Calculated properties

When monoclinic HfGe$_{2}$Si$_{3}$N$_{8}$ (Pm) (+0.8% biaxial strain in the (100) plane) is calculated with GGA-PBEsol, the V/N is 12.1 Å³/atom. As measured, Ag (Fm-3m) at ambient pressure has a volume of 17.06 Å³/atom (diffraction). When Ag (Fm-3m) (at 10 GPa) is calculated with SCC-DFTB (tight binding), the V/N is 17.7 Å³/atom. Experiment gives K2PdP2 (Cmcm) a volume of 26.05 Å³/atom (diffraction). When orthorhombic K$_{2}$PdP$_{2}$ (potassium palladium phosphide) (Cmcm) is calculated with r²SCAN+rVV10, the V/N is 25.7 Å³/atom. When tetragonal intermetallic CaIn$_{2}$Sn (P4/mmm) is calculated with GGA-PBEsol, the V/N is 25.2 Å³/atom. When cubic Mg$_{2}$Pd$_{6}$B (magnesium palladium boride) (Fm$\bar{3}$m) is calculated with r²SCAN, the V/N is 14.5 Å³/atom. When trigonal MgZnSe$_{2}$ (magnesium zinc selenide) (P3m1) (-1.5% biaxial strain in the (0001) plane) is calculated with SevenNet-l3i5 (machine-learned potential), the V/N is 24.9 Å³/atom. We ran r²SCAN on orthorhombic YSiB (Imma) and found that its V/N is 15.0 Å³/atom. In experiments on unstrained AlN (P63mc), the volume is 10.43 Å³/atom (diffraction). When AlN (aluminum nitride) (+0.75% uniaxial strain along [11-20]) is calculated with PET-MAD-S 1.6 (machine-learned potential), the V/N is 10.4 Å³/atom. When orthorhombic intermetallic ScRhGa$_{2}$ (Cmcm) is calculated with r²SCAN, the V/N is 16.5 Å³/atom. As measured, AuCu (P4/mmm) at ambient pressure has a volume of 14.39 Å³/atom (diffraction). When L10 AuCu (at 9 GPa) is calculated with GGA-PBE, the V/N is 14.2 Å³/atom. When trigonal MgZn$_{2}$O$_{3}$ (magnesium zinc oxide) (P3m1) (+0.5% uniaxial strain along [0001]) is calculated with PBE+U, the V/N is 11.6 Å³/atom. We ran r²SCAN+U on tetragonal Rb$_{3}$Co$_{4}$O$_{8}$ (rubidium cobalt oxide) (P$\bar{4}$) and found that its V/N is 17.2 Å³/atom. We ran GGA-PBE on cubic ZnCd$_{3}$S$_{4}$ (zinc cadmium sulfide) (P$\bar{4}$3m) and found that its V/N is 24.3 Å³/atom. In the lab, YBO3 (Cmcm) shows a volume of 10.89 Å³/atom (diffraction). We ran MACE-MPA-0 (machine-learned potential) on cubic YBO$_{3}$ (Pm$\bar{3}$m) and found that its V/N is 8.6 Å³/atom. In the lab, CsCaP3O9 (Pnma) shows a volume of 16.98 Å³/atom (293 K, diffraction). We ran r²SCAN+rVV10 on orthorhombic CsCaP$_{3}$O$_{9}$ (Pnma) and found that its V/N is 16.8 Å³/atom. We ran GGA-PBE on tetragonal intermetallic Nb$_{2}$RuPdSn$_{2}$ (I$\bar{4}$2d) and found that its V/N is 20.1 Å³/atom. We ran r²SCAN+rVV10 on Cs2KAuO (Cmcm) and found that its V/N is 33.3 Å³/atom. We ran GGA-PBE on tetragonal BaCo$_{2}$Ru$_{2}$B$_{4}$ (barium cobalt ruthenium boride) (P$\bar{4}$) and found that its V/N is 12.2 Å³/atom. We ran r²SCAN on hexagonal YbNi$_{2}$H$_{7}$ (ytterbium nickel hydride) (P6/mmm) and found that its V/N is 6.8 Å³/atom. Experimentally, ThAs (Fm-3m) has a volume of 26.62 Å³/atom (diffraction). We ran r²SCAN on hexagonal ThAs (thorium arsenide) (P6$_{3}$/mmc) and found that its V/N is 28.1 Å³/atom. When triclinic Y$_{2}$AsO$_{3}$F$_{3}$ (P$\bar{1}$) is calculated with r²SCAN+D4, the V/N is 15.0 Å³/atom. We ran r²SCAN on triclinic TiO(SeO$_{3}$) (P$\bar{1}$) and found that its V/N is 13.4 Å³/atom. As measured, Rb3ScCl6 (Fm-3m) has a volume of 30.52 Å³/atom (293 K, diffraction). When cubic Rb$_{3}$ScCl$_{6}$ (rubidium scandium chloride) (Fm$\bar{3}$m) is calculated with r²SCAN+rVV10, the V/N is 33.0 Å³/atom. Experiment gives LuH2 (Fm-3m) at ambient pressure a volume of 10.62 Å³/atom (diffraction). We ran GGA-PBE on fluorite-type LuH2 (Fm-3m) (at 8 GPa) and found that its V/N is 9.7 Å³/atom. We ran r²SCAN+U on monoclinic Rb$_{3}$Ni$_{3}$PtO$_{8}$ (rubidium nickel platinum oxide) (C2/m) and found that its V/N is 13.6 Å³/atom. When cubic RbTlCl$_{2}$ (rubidium thallium chloride) (Fm$\bar{3}$m) is calculated with r²SCAN, the V/N is 29.3 Å³/atom. We ran DFT-LDA on half-Heusler ZrCoSb (F-43m) and found that its V/N is 17.8 Å³/atom. Experimentally, unstrained ZnO (P63mc) has a volume of 11.80 Å³/atom (diffraction). When ZnO (zinc oxide) (-0.75% biaxial strain in the (0001) plane) is calculated with DFT-LDA, the V/N is 11.1 Å³/atom. In experiments on ScCu (Pm-3m), the volume is 17.26 Å³/atom (diffraction). When B2 ScCu (Pm$\bar{3}$m) is calculated with PET-OMat-S (machine-learned potential), the V/N is 17.2 Å³/atom. When rhombohedral MgHfF$_{6}$ (magnesium hafnium fluoride) (R$\bar{3}$) is calculated with r²SCAN, the V/N is 15.2 Å³/atom. We ran GGA-PBEsol on trigonal ZrNb$_{4}$VN$_{6}$ (zirconium niobium vanadium nitride) (P3m1) (at 12 GPa) and found that its V/N is 10.0 Å³/atom. When tetragonal SnSi$_{3}$ (tin silicide) (P$\bar{4}$m2) is calculated with PW91, the V/N is 23.9 Å³/atom.